Simulation summary

cubic tantalum zinc nitride Ta3Zn2N (P4132, cubic), neutral N-site vacancy (VN), N-rich | DFT-r2SCAN | unrelaxed defect formation energy: 4.06 eV | change in net magnetic moment: 0.0 μ_B
monoclinic C4Br2F6Te (C2/c, monoclinic), on the lattice of C4Cl2F6Te | rVV10 (remark: doubtful) | conduction-band effective mass: 4.43 m0
monoclinic Pd-Au-Zn compound PdAuZn6 (C2/m, monoclinic) | DFT-r2SCAN | Pd 4d orbital occupancy per atom: 9.6 | DOS-weighted average of E − E_F over occupied Pd 4d states: -3.22 eV | Au 5d orbital occupancy per atom: 9.8 | DOS-weighted average of E − E_F over occupied Au 5d states: -5.29 eV | Zn 3d orbital occupancy per atom: 10 | DOS-weighted average of E − E_F over occupied Zn 3d states: -7.76 eV
orthorhombic LaAsTe (Pnma, orthorhombic), electrons | r2SCAN + SOC (remark: The undoped crystal's own electrons and holes change the coefficient by 10 μV/K or more up to 10¹⁸ per cm³ at 300 K, up to 10¹⁹ at 600 K and up to 10²⁰ at 900 K, and the second set's often at heavier doping and lower temperature too. Those values hang on the gap, and on giving electrons and holes the same relaxation time. r2SCAN usually makes a gap too narrow. HSE06 gives these bands a gap of 0.39 eV) | Seebeck coefficient S at T = 600 K and doping concentration 1e+18 cm⁻³: -43 μV K⁻¹ | Seebeck coefficient S at T = 600 K and doping concentration 1e+19 cm⁻³: -178 μV K⁻¹ | Seebeck coefficient S at T = 600 K and doping concentration 1e+20 cm⁻³: -140 μV K⁻¹ | Seebeck coefficient S at T = 600 K and doping concentration 1e+21 cm⁻³: -62 μV K⁻¹
rhombohedral SrMgSbI (R-3m, rhombohedral) | r2SCAN+rVV10 | principal component of the electric field gradient at the iodine site: -1.07 ×10²¹ V/m² | asymmetry parameter of the electric field gradient at I: 0.00 | absolute value of the nuclear quadrupole coupling constant of iodine: 17.9 MHz | highest I NQR frequency: 5.36 MHz
tetragonal Li-Pt-Cd-Zn compound Li4Pt2CdZn (P-4m2, tetragonal) | DFT-r2SCAN | imaginary part of the interband dielectric function at 0.5 eV: 25 | imaginary part of the interband dielectric function at 0.75 eV: 26 | imaginary part of the interband dielectric function at 1 eV: 41 | imaginary part of the interband dielectric function at 1.25 eV: 34 | imaginary part of the interband dielectric function at 1.5 eV: 19 | imaginary part of the interband dielectric function at 2 eV: 11
cubic Ti4BN3 (Pm-3m, cubic) | OFR2 | calculated bandgap: 0.00 eV
orthorhombic SrGa2S4 (strontium thiogallate) (Cccm, orthorhombic) | ensemble Monte Carlo (on r2SCAN's valleys corrected by HSE06) | electron drift velocity under an applied field of 100 kV/cm: 0.67 10⁷ cm/s
trigonal lithium thorium nitride Li2ThN2 (P-3m1, trigonal) | DFT-r2SCAN | volume per atom: 13.0 A^3/atom; vs lab value: Li2ThN2 (P-3): volume = 13.11 Å³/atom (diffraction)
BaNd2CuO5 (P4/mbm) | revPBE (remark: in its own antiferromagnetic order; 4f moments left out) | magnetization M: 0.00 Bohr magnetons per atom
monoclinic Sr3B6O11F2 (P21, monoclinic), La at the Sr position (LaSr), site 2a at 0.45 0.16 0.95 | r2SCAN with HSE06 band edges | free-to-bound emission linewidth at room temperature (hole capture in charge state 0): 1.11 eV
orthorhombic protactinium iron silicide PaFeSi2 (Pnma, orthorhombic) | DFT-r2SCAN | electronic density of states N(E_F) with SO coupling: 0.69 per eV per atom
VMoRhIr (Pmmm) | DFT-r2SCAN | orbital-resolved DOS at E_F for V 3d (eV⁻¹ per V atom): 1.09 | orbital-resolved DOS at E_F for Mo 4d (eV⁻¹ per Mo atom): 0.88 | orbital-resolved DOS at E_F for Rh 4d (eV⁻¹ per Rh atom): 0.41 | orbital-resolved DOS at E_F for Ir 5d (eV⁻¹ per Ir atom): 0.41
V9Cr3Ni4 (P4/mmm) | DFT-r2SCAN | D_calc: 6.95 g/cm3 | energy above the convex hull of competing phases: 113 meV per atom | E_coh per atom: 4.48 eV atom⁻¹ | DOS at E_F: 0.70 per eV per atom
RbYMo2O8 (P-3m1) | DFT-r2SCAN | energy separation between the two highest valence bands: 0.00 eV
monoclinic calcium cobalt fluoride CaCoF5 (C2/m, monoclinic) | r2SCAN+U | absolute value of the nuclear quadrupole coupling constant of cobalt: 184 MHz | highest Co NQR frequency: 39.4 MHz
tetragonal sodium actinium cadmium oxide NaAcCd2O4 (I4/mmm, tetragonal) | DFT-r2SCAN | enthalpy of formation: -1.97 eV atom⁻¹
Mn3C (Pnma) | DFT-r2SCAN (remark: the magnetic order is undecided) | highest magnetic moment on any atom: 2.86 μ_B | J_s: 0.73 T | absolute spin polarisation at the Fermi level: 18 %
Sc3Ni11Si4 (P63/mmc) | DFT-r2SCAN | orbital-resolved DOS at E_F for Sc 3d (eV⁻¹ per Sc atom): 0.61 | orbital-resolved DOS at E_F for Ni 3d (eV⁻¹ per Ni atom): 0.73 | orbital-resolved DOS at E_F for Si 3p (eV⁻¹ per Si atom): 0.43
chalcopyrite silver aluminum sulfide, F at the S position (FS) | r2SCAN with HSE06 band edges | trap level E_t − E_v (+1/-1): 2.26 eV | trap depth E_c − E_t (+1/-1): 0.89 eV
Fm-3m YSb(100) on P4/nmm SrTiN2(001) | r2SCAN+rVV10 | shortest distance across the interface: 3.36 Å | interface dipole potential: 1.31 eV
rhombohedral Eu6TeO12 (R-3, rhombohedral) | DFT-r2SCAN | C15: -1.2 GPa
BaAg5(11-21) deposited on Ta5Si3(101) | r2SCAN+rVV10 | interfacial work of separation: 2.50 J/m2 | shortest distance across the interface: 2.53 Å | Φ(film) − Φ(substrate): -0.92 eV
tetragonal palladium gallium arsenide Pd5GaAs (P4/mmm, tetragonal), electrons | r2SCAN + SOC (remark: The undoped crystal's own electrons and holes change the coefficient by 10 μV/K or more up to 10²¹ per cm³ at 300 K, up to 10²¹ at 600 K and up to 10²¹ at 900 K, and the second set's often at heavier doping and lower temperature too. Those values, of which some even have their sign reversed, hang on the overlap, and on giving electrons and holes the same relaxation time. r2SCAN can close a real gap) | Seebeck coefficient S at T = 600 K and doping concentration 1e+18 cm⁻³: 6 μV K⁻¹ | Seebeck coefficient S at T = 600 K and doping concentration 1e+19 cm⁻³: 6 μV K⁻¹ | Seebeck coefficient S at T = 600 K and doping concentration 1e+20 cm⁻³: 5 μV K⁻¹ | Seebeck coefficient S at T = 600 K and doping concentration 1e+21 cm⁻³: -2 μV K⁻¹